When HfTi2S4Se2 (space group P-3m1) is calculated with rVV10, the lowest zone-centre optic mode frequency (negative when imaginary) is 22.34 cm^-1.

When the samarium vanadium oxide SmVO3 (space group Pnma) is calculated with r²SCAN+U, the Bader partial charge averaged over Sm sites is 2.19 e, the Bader partial charge averaged over V sites is 1.93 e and the Bader partial charge averaged over O sites is -1.37 e.

When an As-on-P substitution (AsP) in Y2PTe (space group R-3m) (14.3% As doping) is calculated with r²SCAN, the DOS near E_F (about ±0.4 eV) is 0.351 states/eV per atom.

When the holmium osmium boride HoOsB2 (space group Pnma) is calculated with r²SCAN, the occupation n_5d per Ho atom is 2.2, the centre of gravity of the occupied Ho 5d states with respect to the Fermi energy is -3.17 eV, the occupation n_5d per Os atom is 6.8, the centre of gravity of the occupied Os 5d states with respect to the Fermi energy is -3.22 eV, the occupation n_2p per B atom is 2.5 and the centre of gravity of the occupied B 2p states with respect to the Fermi energy is -4.36 eV.

When intermetallic NbW (space group P4/nmm) is calculated with r²SCAN, the bulk elastic modulus is 242 GPa.

We ran r²SCAN on intermetallic Pd15PtBi4 (space group P4/mmm) and found that its lightness in the CIE L*a*b* color space is 85, its CIELAB a* is -1, its CIELAB b* is 2 and its chroma C* is 2.

When intermetallic Ca8Au2Sn (space group C2/m) is calculated with r²SCAN, the d_NN(Ca–Au) is 2.99 Å and the d_NN(Ca–Sn) is 3.33 Å.

We ran r²SCAN on intermetallic Ba2Pt4Zn3Ga (space group P-4m2) and found that its D(E_F) is 0.42 per eV per atom.

We ran HSE06 with spin–orbit coupling on electrons in BaLaMgSbO6 (space group F-43m) and found that its Seebeck coefficient at 900 K and a carrier concentration of 1e+18 cm⁻³ is -657 μV K⁻¹, its Seebeck coefficient at 900 K and a carrier concentration of 1e+19 cm⁻³ is -460 μV K⁻¹, its Seebeck coefficient at 900 K and a carrier concentration of 1e+20 cm⁻³ is -265 μV K⁻¹ and its Seebeck coefficient at 900 K and a carrier concentration of 1e+21 cm⁻³ is -90 μV K⁻¹.

When PbBi2Se2S2 (space group R-3m) is calculated with r²SCAN+rVV10, the principal component of the electric field gradient at the selenium site is -3.19 ×10²¹ V/m², the η of the EFG at Se is 0.00, the principal component of the electric field gradient at the sulfur site is 1.61 ×10²¹ V/m², the η of the EFG at S is 0.00, the magnitude of C_Q(S) is 2.71 MHz and the highest-frequency S NQR line is 1.35 MHz.

We ran r²SCAN on CrB4 (chromium tetraboride) (space group Immm) and found that its bulk elastic modulus is 287 GPa. Experiment gives CrB4 (Pnnm) a bulk modulus of 230 GPa (powder, high-pressure X-ray diffraction).

We ran HSE on Cm2SeS (space group R-3m) and found that its calculated band gap is 0.00 eV.

When AgInGeS4 (space group I-4) (at 600 K) is calculated with r²SCAN+rVV10, the lattice thermal conductivity is 0.88 W/m·K, the k_L (no isotope scattering) is 0.88 W/m·K, the phonon thermal conductivity κ_ph in grains of size 100 nm is 0.70 W/m·K, the phonon thermal diffusivity is 0.53 mm²/s, the C_V/V is 1.67 MJ/(m³ K) and the heat-capacity-weighted anharmonic linewidth-to-frequency ratio in percent is 6.0.

When C2H12ClNNa2O8P2 (space group P21/m) is calculated with r²SCAN+rVV10 shifted to the HSE06 gap, the index of refraction along b at a wavelength of 589 nm is 1.55, the refractive index at 589 nm for light polarized at 15° to a is 1.57 and the refractive index at 30° from [001] at a wavelength of 589 nm is 1.59.

We ran r²SCAN on the (10-11) surface plane of CaCu5-type YbNi5 (half a plane of Ni termination above Ni and YbNi2) and found that its displacement of surface nickel atoms away from the middle of the slab is -0.12 Å.

When intermetallic ThNiCd (space group Cmcm) is calculated with r²SCAN, the bare Drude plasma energy is 4.15 eV, the minimum Drude plasma frequency over polarization directions is 2.70 eV, the lowest plasmon energy is 13.07 eV, the −ε′/ε″ (633 nm) is 0.17, the solar absorptivity of the opaque material is 38 % and the luminous transmittance T_lum for a 10 nm thin film is 20 %.

We ran MS-PBEl on the (10-11) surface plane of intermetallic Pt2Ag3 (space group R-3m) (film thickness 9.6 Å) and found that its work function φ is 4.68 eV.

We ran r²SCAN+rVV10 on the thallium copper bromide TlCu2Br3 (space group Cmcm) and found that its cell volume per atom is 26.0 A^3/atom.

When Ba2SiO2S2 (space group P21/m) is calculated with r²SCAN, the calculated smallest valence-to-conduction band gap at the same k-point is 3.652 eV.

When CoRhAsO6 (space group P-31c) (at a temperature of 300 K) is calculated with r²SCAN+U, the median v_g of heat-carrying phonons along the κ_max direction is 3.1 km/s and the median relaxation time of heat-carrying phonons along the highest-κ direction is 13 ps.

When the calcium ruthenium zinc oxide Ca2RuZnO6 (space group I4/m) (keeping the Sr2RuZnO6 lattice) is calculated with r²SCAN (remark: without LO-TO splitting), the ω_max(Γ) is 700 cm^-1.

We ran r²SCAN+U shifted to the HSE06 gap on Sr3Ce(CO3)3(PO4) (space group R3m) and found that its static refractive index n(0) is 1.63, its ε_∞ is 2.66, its n(589 nm) is 1.64, its birefringence Δn at long wavelengths is 0.086, its refractive-index anisotropy at 589 nm is 0.090 and its Abbe value is 85. In experiments on it, the refractive index is 1.609 (daqingshanite-(Ce), trigonal, single crystal, at 589 nm, along c).

When double perovskite Sr2MgOsO6 is calculated with r²SCAN, the J_s is 0.19 T and the P(E_F) is 100 %.

When Ba2SnSiAs4 (space group I-42m) is calculated with r²SCAN+rVV10, the mass per unit volume is 5.57 g/cm³ and the E_coh is 3.88 eV/atom.

When the calcium lanthanum tin carbide CaLa2SnC (space group P4/mmm) is calculated with HSE, the DOS near E_F (about ±0.4 eV) is 0.168 states/eV per atom and the largest normal-mode wavenumber at the simulation cell's Brillouin-zone center is 433.4 cm^-1.

We ran r²SCAN on LaNbO4 (space group I41/amd) and found that its Bader partial charge averaged over La sites is 2.26 e, its Bader partial charge averaged over Nb sites is 2.67 e and its Bader partial charge averaged over O sites is -1.23 e.

When Ag3B2 (space group P-3) is calculated with r²SCAN, the formation enthalpy is 0.13 eV/atom.

When ordered GaTe0.5S0.5 (space group R3m) is calculated with rev-vdW-DF2 (remark: without LO-TO splitting), the ω_max(Γ) is 294 cm^-1.

We ran r²SCAN+rVV10 on K2NaCu2Cl6 (space group C2/m) and found that its total magnetic moment per atom is 0.09 μ_B/atom.

When GaHfOSe2 (space group R3m) is calculated with r²SCAN, the mass per unit volume is 6.62 g/cm³, the formation energy ΔE_cp relative to the most competing phases is 54 meV atom⁻¹ and the E_coh is 5.25 eV/atom.

We ran r²SCAN on intermetallic Zr2NiGa2 (space group C2/m) and found that its total magnetic moment per atom is 0.10 μ_B/atom.

When BiTaO4 (bismuth tantalate) (space group Pnna) (at a temperature of 600 K) is calculated with r²SCAN, the median mean free path of heat-carrying phonons is 3.2 nm, the median heat-carrier speed is 1.9 km/s and the median heat-carrier lifetime is 2.0 ps.